Sc6TaO12 (space group R-3) by r²SCAN => V/N 11 Å3/atom
BiPdSr (space group P63/mmc) by r2SCAN+rVV10 => V/N 28 Å3/atom
CdHgMgTe3 (space group P3m1) by r²SCAN => V/N 35 Å3/atom
Al3PtRhRu (space group Amm2), under biaxial strain of -1.5% in the (001) plane by HSE12 => V/N 13 Å3/atom
TeZn by PBE0 => V/N 29 Å3/atom [experiment: volume 28.22 Å³/atom (diffraction)]
TaNbRu3 (space group Cmcm) by GGA-PBEsol => V/N 15 Å3/atom
AsGa2InP2 (space group I-4m2), external pressure of 0.5 GPa by GFN1-xTB (tight binding) => V/N 23 Å3/atom
ordered MgSn0.5Si0.5N2 (space group I-42m) by r²SCAN => V/N 12 Å3/atom
NSi24Ti36 (space group P4/m), nonmagnetic calculation by r²SCAN => V/N 15 Å3/atom
NiRh2Pt5 (space group Fmmm) by r²SCAN => V/N 15 Å3/atom
RbPb2F5 (space group Immm) by r²SCAN => V/N 19 Å3/atom
Cu3Mn3Te8 (space group R-3m) by r²SCAN => V/N 25 Å3/atom
CsZnFe2Cl8 (space group C2/m) by r2SCAN+U+rVV10 => V/N 27 Å3/atom
ZrGe0.5Si0.5O4 (space group I41/a), statistically disordered mixed crystal by r²SCAN => V/N 10 Å3/atom
MnNbO6Ta (space group P21212) by r2SCAN+U => V/N 12 Å3/atom
NbSSe (space group R-3m), (4,4) superlattice by r2SCAN+D3(BJ) => V/N 21 Å3/atom
Rh3SnGe2 (space group P-62m), no spin by r²SCAN => V/N 17 Å3/atom
AlRe5 (space group Cmmm) by SevenNet-l3i5 (machine-learned potential) => V/N 15 Å3/atom
Pt3Ru (space group Cmmm) by HSE => V/N 15 Å3/atom
MoPt2 (space group C2/m), nonmagnetic calculation by r²SCAN => V/N 15 Å3/atom [experiment: MoPt2 (Immm): volume 15.06 Å³/atom (diffraction)]
CuGa6Ni (space group Cmmm) by r²SCAN => V/N 16 Å3/atom
AuInTe4 (space group P-1) by r²SCAN => V/N 30 Å3/atom
SrCaB10C4N4H6 (space group Cm) by r²SCAN => V/N 9 Å3/atom
B2CaO4 (space group I4/m) by GGA-PBEsol => V/N 10 Å3/atom [experiment: B2CaO4 (Pccn): volume 10.35 Å³/atom (diffraction)]
hexagonal GaTe by LDA => V/N 29 Å3/atom [experiment: GaTe (C2/m): volume 29.94 Å³/atom (diffraction)]
Ir3Ru3Ti2 (space group P-3m1) by r²SCAN => V/N 14 Å3/atom
Mn3CoMoGe3 (space group P6322) by GGA-PBEsol => V/N 14 Å3/atom
HoPO4 (space group I41/amd) by r²SCAN => V/N 12 Å3/atom [experiment: volume 11.86 Å³/atom (diffraction)]
GePdPt (space group P63mc), under biaxial strain of -1.2% in the (0001) plane by MACE-MPA-0 (machine-learned potential) => V/N 16 Å3/atom
Li6SbAs (space group P4/nmm), 2 + 2 superlattice by WC => V/N 16 Å3/atom
AsMn7O12Sb (space group Imma) by r2SCAN+U => V/N 12 Å3/atom [experiment: volume 11.87 Å³/atom (diffraction)]
Al2InPt8 (space group C2/m) by r²SCAN => V/N 15 Å3/atom